Simulation summary

Formula, Symmetry, System, Method, Remark, Result, expt.
"KBr(110) [Fm3̄m] on top of RbLaO₂(0001) [R3̄m], lattice match 3", -, -, r2SCAN+rVV10 with HSE06 band edges, -, ΔEv (film relative to the substrate) -3.84 eV; ΔEc (film relative to the substrate) -3.07 eV, -
Y₄Al₂O₉, "P2₁/c, no. 14", "oxygen vacancy, 4e Wyckoff site, (x, y, z) = (0.08, 0.51, 0.39)", r2SCAN with HSE06 band edges, further charges may be stable, E(2+/1+) - E_VBM 3.54 eV; E_CBM - E(2+/1+) 2.50 eV; E(1+/0) - E_VBM 4.59 eV; donor ionization energy (1+/0) 1.45 eV, -
ScHfZn4, Pmmm, -, r2SCAN meta-GGA, -, stiffness coefficient c44 80.9 GPa; stiffness coefficient c55 68.4 GPa; stiffness coefficient c66 68.7 GPa, -
ScRhSn₂, "Cmcm, no. 63", -, r2SCAN meta-GGA, -, average imaginary part of the interband relative permittivity (800–2500 nm) 28, -
C₁₇H₁₂BrF₅N₂, "P1, no. 1", -, r2SCAN+rVV10, -, me* at 11° from [011̄] 3.9 m₀; me* at 24° from [11̄0] 9.0 m₀; me* at 18° from [111] 19 m₀, -
RbUS4, C2/c, -, r2SCAN+rVV10 shifted to the HSE06 gap, -, computed absorption threshold measured from the band-gap energy 0.08 eV; direct absorption edge (α = 10 μm⁻¹) 2.20 eV; absorption coefficient at 589 nm from direct transitions 4.7 per μm; η_max of an ideal 0.5 μm thick solar cell (direct transitions only) 24.8 %, -
Mg2AuGe, P4/mmm, -, r2SCAN meta-GGA, -, CIELAB lightness 95; CIE a* -1; b* (CIELAB color) 9; chroma C* 9, -
Ta₃Nb₂Pt, "P4/mmm, no. 123", -, r2SCAN meta-GGA, -, C_abs/V of a small sphere in water (400–700 nm) 15 μm²/μm³; C_abs/V of a small sphere in water (700–1350 nm) 3.5 μm²/μm³, -
BaSrHf3O8, Cm, -, MACE-MPA-0 (machine-learned potential), -, min. optical phonon freq. at Γ (imag. as negative) 79.93 1/cm, -
Ni₆GeSb, "Pmm2, no. 25", -, r2SCAN meta-GGA, -, average volume per atom 12 Å3/atom, -
Sm₂OSeF₂, "P6₃/m, no. 176", -, HSE06 hybrid DFT, 4f levels left out, computed VBM–CBM gap 3.7 eV, -
HfFe₂Pd₈, "C2/m, no. 12", -, r2SCAN meta-GGA, -, Hf magnetic moment -0.10 μB; Fe magnetic moment 3.45 μB, -
zircon-type LuPO₄, "I4₁/amd, no. 141", -, PBE0, -, formation enthalpy -3.1 eV/atom, "formation enthalpy = -1956 kJ/mol (powder, 298.15 K, oxide-melt solution calorimetry)"
RaSr(O2)2, C2/m, -, r2SCAN meta-GGA, -, energy above the hull (EAH) 59 meV/atom; cohesive energy of the solid 4.41 eV/atom; crystal density 6.17 g/cm³; DFT+SOC formation energy -1.972 eV/atom, -
LaSi₁₀, "P6₃/mmc, no. 194", -, r2SCAN meta-GGA, -, ε2^inter(0.5 eV) 94; ε2^inter(0.75 eV) 67; ε2^inter(1 eV) 41; ε2^inter(1.25 eV) 44; ε2^inter(1.5 eV) 44; ε2^inter(2 eV) 41, -
YOF(011̄2) [R3̄m] with a PtSi(011) [Pnma] overlayer, -, -, r2SCAN+rVV10, -, minimum atom–atom distance between film and substrate 1.70 Å; interface dipole Δ 1.97 eV, -